Simulation summary

With DFT-r2SCAN, we obtain for the (010) surface of NdMnB4 [Pbam] (ending in 2 B over Nd) an electron work function of 3.75 eV.
Calculations on a (011) slab of magnesium niobium oxide MgNb2O4 [Pbcm, No. 57] (outermost layer 2 O, subsurface MgNb) with DFT-r2SCAN yield an electron work function of 3.98 eV.
Calculations on a (100) slab of zirconium tantalum nitride ZrTa2N [P4/nmm, No. 129] (slab thickness = 6.6 Å) with DFT-PBEsol yield an electron work function of 3.69 eV.
With DFT-r2SCAN, we obtain for a (112) slab of Zr-Ir-Ga compound ZrIrGa2 [Cmcm, No. 63] an electron work function of 4.15 eV.
Calculations on a (110) slab of In3Pd2Co4Zr2Li [Immm, No. 71] with DFT-r2SCAN yield an electron work function of 4.04 eV.
Calculations on a (101) slab of zirconium tin oxide Zr6Sn2O [P4/mnc, No. 128] with DFT-r2SCAN yield an electron work function of 4.00 eV.
Experimentally, IrTe2 (P-3m1) has a work function of 5.3 eV (single crystal, (001) face, 298 K, photoemission secondary-electron edge). With DFT-r2SCAN, we obtain for the (20-1) surface of IrTe2 [C2/m] (ending in Te over Te and Ir) an electron work function of 5.11 eV.
Calculations on a (110) slab of V-Tc compound VTc [Pm-3m, No. 221] (slab thickness = 10.6 Å) with DFT-r2SCAN yield an electron work function of 4.68 eV.
With DFT-r2SCAN, we obtain for a (221) slab of magnesium vanadium nitride Mg4VN4 [P-1, No. 2] (outermost layer N, subsurface MgVN) an electron work function of 3.20 eV.
Calculations on a (11-23) slab of tantalum nitride Ta5N6 [P63/mcm, No. 193] with DFT-r2SCAN yield an electron work function of 3.82 eV.
Calculations on a (100) slab of lanthanum copper oxide LaCu7O12 [Im-3, No. 204] (outermost layer 2 O, subsurface 2 O and 4 Cu) with DFT-r2SCAN yield an electron work function of 6.63 eV.
Calculations on a (001) slab of Ca-Zn-Ga compound Ca3Zn3Ga8 [Immm, No. 71] with DFT-r2SCAN yield an electron work function of 3.55 eV.